DFT results

According to r²SCAN+rVV10, Ag₅SbTe₄ in C2/m has a 11 component of the elastic stiffness tensor in Voigt notation of 79.4 GPa, a 12 component of the elastic stiffness tensor in Voigt notation of 54.8 GPa, a 13 component of the elastic stiffness tensor in Voigt notation of 49.1 GPa, a 22 component of the elastic stiffness tensor in Voigt notation of 85.0 GPa, a 23 component of the elastic stiffness tensor in Voigt notation of 34.0 GPa and a 33 component of the elastic stiffness tensor in Voigt notation of 54.7 GPa.

At the MS-B86bl level, Y4In3GaSe2 in Pm (+2.4% uniaxial strain along [010]) shows a N(E) within ~0.2 eV of EF of 0.231 states/eV per atom, a strain-induced change in total energy of 3.635 meV atom⁻¹ and a uniaxial stress (tension positive) of 2.074 GPa.

According to r2SCAN, iridium-193 Mössbauer spectra of Ca₂RhIr₃Sb₄ (calcium rhodium iridium antimonide) in P4̄m2 has a ⟨δ⟩ relative to Ir metal of -0.24 mm/s.

According to r2SCAN, Cr₃Fe intermetallic in Cmcm (remark: doubtful) has a length of lattice vector a of 5.808 angstrom, a lattice parameter b of 8.208 angstrom, a c-axis lattice parameter of 4.117 angstrom, a density ρ of 7.168 g/cm^3, a nearest-neighbor distance averaged over all atoms of 2.512 angstrom and a shortest Fe–X distance (X in the first shell) of 2.514 angstrom.

According to r2SCAN, the (Sn_C + O_C) complex in cubic diamond (C) has a pair binding energy for O_C²⁺ + Sn_C⁰ ⇌ (O_C-Sn_C)²⁺ (> 0 is attractive) of 2.72 eV, a pair binding energy for O_C⁺ + Sn_C⁰ ⇌ (O_C-Sn_C)⁺ (> 0 is attractive) of 3.07 eV, a pair binding energy for O_C⁰ + Sn_C⁰ ⇌ (O_C-Sn_C)⁰ (> 0 is attractive) of 3.45 eV, a pair binding energy for O_C⁻ + Sn_C⁰ ⇌ (O_C-Sn_C)⁻ (> 0 is attractive) of 4.24 eV and a pair binding energy for O_C²⁻ + Sn_C⁰ ⇌ (O_C-Sn_C)²⁻ (> 0 is attractive) of 5.03 eV.

According to r2SCAN, AgMgF₆ (silver magnesium fluoride) in P1̄ has a Vzz(Ag) of -19.1 ×10²¹ V/m², an EFG asymmetry parameter η at the Ag site of 0.03, a Vzz(Mg) of -1.65 ×10²¹ V/m², an EFG asymmetry parameter η at the Mg site of 0.10, an abs(CQ) for Mg of 7.93 MHz and a highest NQR transition frequency for Mg of 2.37 MHz.

At the rev-vdW-DF2 level, Bi3SbS2Te4 in R3m (-1.2% biaxial strain in the (0001) plane) shows a strain-induced change in total energy of 2.101 meV atom⁻¹ and an average of the two in-plane principal stresses (tension taken as positive) of -0.900 GPa.

At the r²SCAN with HSE06 band edges level, V_Bi in monazite-type BiAsO₄ shows an E(+/2−) - E_VBM of 1.32 eV, an E_CBM - E(+/2−) of 3.50 eV, an E(2−/3−) - E_VBM of 1.36 eV and an E_CBM - E(2−/3−) of 3.46 eV.

According to rVV10, ZrTi₂S₄Se₂ in P3m1 (biaxial ε∥ = -0.5%, (0001) plane) has a lowest ω_opt(Γ) (< 0 if imaginary) of 25.00 1/cm.

According to HSE06+SOC, electrons in CaTaO2N in Pmc21 has a thermopower S with 1e+18 carriers/cm³ at 900 K of -689 μV/K, a thermopower S with 1e+19 carriers/cm³ at 900 K of -492 μV/K, a thermopower S with 1e+20 carriers/cm³ at 900 K of -306 μV/K and a thermopower S with 1e+21 carriers/cm³ at 900 K of -155 μV/K.

According to r²SCAN+U and HSE06, VBaOF₄ in Fdd2 has a 11 component of the elastic stiffness tensor in Voigt notation of 89.6 GPa, a 12 component of the elastic stiffness tensor in Voigt notation of 31.6 GPa, a 13 component of the elastic stiffness tensor in Voigt notation of 30.1 GPa, a 22 component of the elastic stiffness tensor in Voigt notation of 92.6 GPa, a 23 component of the elastic stiffness tensor in Voigt notation of 35.4 GPa and a 33 component of the elastic stiffness tensor in Voigt notation of 103 GPa.

According to HSE06, Zn3V2O8 in Cmce has a length of lattice vector a of 6.102 angstrom, a lattice parameter b of 11.55 angstrom, a c-axis lattice parameter of 8.255 angstrom, a density ρ of 4.863 g/cm^3, a nearest-neighbor distance averaged over all atoms of 1.778 angstrom and a mean nearest-neighbour (NN) distance of vanadium for a coordination number of 4 of 1.711 angstrom. Experimentally, it has a = 6.114, b = 11.53, c = 8.301 Å (powder X-ray diffraction, on the paper's own axes) and a density of 5000 kg/m³.

According to HSEsol, Co5Ni3Pt2 in Amm2 (+2.25% shear strain between [010] and [001]) has a N(E) within ~0.2 eV of EF of 0.296 states/eV per atom, a spin polarisation of the electronic states near the Fermi level of -26.88 % and a maximum spin magnetic moment on a single atom of 2.251 μ_B.

According to r2SCAN, MnRuPdAl intermetallic in F4̄3m has a R(450 nm) of 49 %, a R(550 nm) of 50 %, a R(633 nm) of 48 % and a R(650 nm) of 48 %.

According to HSE06, CoNiInSb (cobalt nickel indium antimonide) in Pmma (biaxial ε∥ = +1.5%, (100) plane) (remark: doubtful: the cells may be in different spin or electronic states, so their differences needn't come from the stated change) has a magnetic moment of 0.36 Bohr magnetons per atom.

According to r2SCAN, Mn₃As (manganese arsenide) in I4mm has a cohesive energy Ec of 3.27 eV/atom and a density ρ of 7.00 g/cm^3.

According to PBEsol, the (10-10) surface of Be2Re in P63/mmc (11.3 Å film) has a specific surface energy of 3.96 J/m2.

At the r²SCAN+rVV10 level, MgCl₂(0001) covered by MgI₂(0001) shows a work of separation of 0.157 J/m2, a shortest interatomic distance across the interface of 3.77 angstrom and an interface dipole Δ of -0.00388 eV.

At the vdW-DF3-opt2 level, InGaZnO₄ (indium gallium zinc oxide) in R3m shows a theoretical band gap of 1.18 eV. Measurements on InGaZnO4 (R-3m) find a band gap of 3.5 eV (single crystal).

According to r²SCAN+rVV10, CdZnSn2Sb4 in I-4 has a 11 component of the elastic stiffness tensor in Voigt notation of 67.3 GPa, a 12 component of the elastic stiffness tensor in Voigt notation of 37.4 GPa, a 13 component of the elastic stiffness tensor in Voigt notation of 37.0 GPa, a 33 component of the elastic stiffness tensor in Voigt notation of 68.1 GPa, a 44 component of the elastic stiffness tensor in Voigt notation of 30.6 GPa and a 66 component of the elastic stiffness tensor in Voigt notation of 30.6 GPa.

At the r2SCAN level, Y₃Ni₂Ge₄ (yttrium nickel germanide) in C2/m shows a 11 component of the elastic stiffness tensor in Voigt notation of 158 GPa, a 12 component of the elastic stiffness tensor in Voigt notation of 71.7 GPa, a 13 component of the elastic stiffness tensor in Voigt notation of 57.8 GPa, a 22 component of the elastic stiffness tensor in Voigt notation of 189 GPa, a 23 component of the elastic stiffness tensor in Voigt notation of 77.4 GPa and a 33 component of the elastic stiffness tensor in Voigt notation of 166 GPa.

At the r2SCAN level, RhAsSe in Pca21 shows a cell volume per atom of 17.7 Å³/atom.

At the r2SCAN level, MoIr on GaSb(001) shows an interfacial energy of 0.60 J/m2.

According to r²SCAN+rVV10, Cs2Bi2PaS6 in C2/m has a magnetic moment of 0.09 Bohr magnetons per atom.

According to HSE06, C₁₄H₂₀Br₃IN₂ in C2/c has a theoretical smallest valence-to-conduction band separation at the same k-point of 3.53 eV, a theoretical fundamental gap including spin–orbit effects of 3.34 eV and a theoretical lowest direct energy gap with spin–orbit effects of 3.35 eV.

At the r2SCAN level, K₃B₁₂H₁₂Br in R3̄m shows a compression modulus of 18 GPa.

According to r²SCAN+rVV10 with HSE06 band edges, the SrTiO₃(110)/HfSe₃(001) heterojunction has a valence band lineup (film measured from the substrate) of -1.78 eV and a conduction band lineup (film measured from the substrate) of 0.73 eV.

According to DD-RSH-CAM, SrMg₂Zr₂O₇ (strontium magnesium zirconium oxide) in Imm2 has a theoretical minimum vertical band gap of 7.024 eV.

At the HSE06 level, the (V_Y + Si_Y) complex in cubic Y₂O₃ (remark: the host may rearrange around Si_Y–v_Y(-4); Si_Y–v_Y(-4) may not be converged; shallow levels aren't counted) shows a minimum stable defect charge q of -4 e.

According to r2SCAN, BP in R3̄m (300 K) has a 50% thermal conductivity accumulation frequency at 100 nm grain size of 275 1/cm and a 90% thermal conductivity accumulation frequency at 100 nm grain size of 408 1/cm.

According to LAK, rock-salt PbSe in Fm3̄m has a compression modulus of 46 GPa. When PbSe (Fm-3m) is measured, the bulk modulus is 50 GPa.

According to r2SCAN, the (V_C + Si_C) complex in 4H-SiC in P6₃mc (remark: Si_C–v_C(-2) can rearrange into a lower defect; Si_C–v_C can rearrange into a lower defect) has a pair binding energy for Si_C⁰ + V_C²⁻ ⇌ (Si_C-V_C)²⁻ (> 0 is attractive) of 1.12 eV.